Calculated properties

Calculations on potassium manganese chloride (KMnCl3) (P4/mbm, #127) with BLYP (remark: not the ground state) yield a total magnetic moment per atom of 1.00 Bohr magnetons per atom.
With r2SCAN+rVV10, we obtain for SnNb2S6 (P-3m1) (remark: the magnetic order is undecided) a total magnetic moment per atom of 0.18 Bohr magnetons per atom.
With r²SCAN, we obtain for Ru4MnTi3 (P4/mmm, #123) a total magnetic moment per atom of 0.00 Bohr magnetons per atom.
Calculations on Y8CN3 (R-3m) with r²SCAN yield a total magnetic moment per atom of 0.00 Bohr magnetons per atom.
Calculations on Au2NiCo3Mn2N (Fmm2, #42) (-0.75% biaxial strain in the (001) plane) with r2SCAN+rVV10 yield a total magnetic moment per atom of 1.42 Bohr magnetons per atom.
Calculations on Ni3CoCr2 (P2/c, #13) with r²SCAN yield a total magnetic moment per atom of 0.00 Bohr magnetons per atom.
Calculations on Bi2PdMn2 (P3m1, #156) with r2SCAN+rVV10 yield a total magnetic moment per atom of 1.65 Bohr magnetons per atom.
With r²SCAN, we obtain for MnPtGa (P-62m) a total magnetic moment per atom of 1.35 Bohr magnetons per atom. When MnPtGa (Ni2In type, P63/mmc) is measured, the saturation moment per atom is 1.05 μB (powder, magnetometry).